Simulation summary

| formula | symmetry | method | remark | result | expt. |
|---|---|---|---|---|---|
| triclinic La2SiN2S2 | P-1 | r²SCAN+rVV10 | - | formation energy -2.01 eV/atom | - |
| trigonal K3Mo(PO4)2 | P-3m1 | r²SCAN+U | - | electrons per atom (filled shells, K 3p) 6.0; band centre from the valence band top (filled shells, K 3p) -12.64 eV; electrons per atom (filled shells, Mo 4d) 4.0; band centre from the valence band top (filled shells, Mo 4d) -3.04 eV; electrons per atom (filled shells, P 3p) 1.1; band centre from the valence band top (filled shells, P 3p) -6.01 eV | - |
| half-Heusler TaCoSn | - | r²SCAN | - | gap slope with pressure 4.4 meV/GPa; calculated gap slope with log volume -0.79 eV; calculated least direct gap slope with log volume -0.92 eV; hydrostatic bulk modulus 180 GPa | - |
| hexagonal Ta3NbS6 (tantalum niobium sulfide) | P6322 | r²SCAN | - | shear modulus 77 GPa; Young's modulus 187 GPa | - |
| ErZnAsO | P4/nmm | r²SCAN | - | mean Bader basin volume (Er) 14.1 Å³; mean Bader basin volume (Zn) 13.4 Å³; mean Bader basin volume (As) 27.3 Å³; mean Bader basin volume (O) 12.3 Å³ | - |
| AgAl5 | P-1 | r²SCAN | - | nearest neighbours (Al–Al) 2.79 Å; nearest neighbours (Ag–Al) 2.83 Å | - |
| scheelite-type YVO4 | I41/a | r²SCAN | - | volume 11.8 Å³/atom | YVO4 (I41/amd): volume = 13.28 Å³/atom (diffraction) |
| CF-type calcium monoaluminate | - | r²SCAN | - | static dielectric constant 11.2 | - |
| BaAgCr2O8 | P-1 | r²SCAN | - | mean Bader basin volume (Ag) 14.8 Å³; mean Bader basin volume (Ba) 23.7 Å³; mean Bader basin volume (Cr) 7.1 Å³; mean Bader basin volume (O) 14.6 Å³ | - |
| rhombohedral Ba2NCl | R-3m | r²SCAN | - | lattice constant a 4.103 Å; lattice constant c 22.88 Å; density 4.842 g/cm³; mean distance to the nearest neighbour 2.924 Å | - |
| triclinic SrInF5 (strontium indium fluoride) | P-1 | GGA-PBEsol | - | elastic Debye temperature 324.2 K | - |
| monoclinic CoNbO4 (cobalt niobium oxide) | C2/m | r²SCAN | - | volume 11.7 Å³/atom | volume = 11.76 Å³/atom (diffraction) |
| monoclinic RbTlS5 (rubidium thallium sulfide) | Cm | GGA-PBEsol | - | hole mass (harmonic mean over directions) 1.239 m_e; shear modulus (Hill average) 7.38 GPa; Young's modulus (Hill average) 17.97 GPa; Poisson's ratio (Hill average) 0.218; longitudinal speed of sound in a polycrystal 2.269 km/s | - |
| monoclinic Na2Sm2PaS6 (sodium samarium protactinium sulfide) | C2/m | r²SCAN+rVV10 | - | electron mass (at 5° from the normal to the ab plane) 0.88 m_e; electron mass (at 5° from a) 0.96 m_e; electron mass (along b) 0.97 m_e | - |
| orthorhombic Ca3SbAs | Pmmn | r²SCAN + SOC | The undoped crystal's own electrons and holes change the coefficient by 10 μV/K or more up to 10¹⁸ per cm³ at 900 K, and the second set's often at heavier doping and lower temperature too. Those values hang on the gap, and on giving electrons and holes the same relaxation time. r2SCAN usually makes a gap too narrow. HSE06 gives these bands a gap of 1.19 eV | undoped Seebeck coefficient (600 K) -90 μV/K; undoped Seebeck coefficient (900 K) -126 μV/K | - |
| orthorhombic VW4Si10 (vanadium tungsten silicide) | Fmmm | r²SCAN+SOC | - | density of states within about 0.4 eV of the Fermi level 0.217 states/eV per atom | - |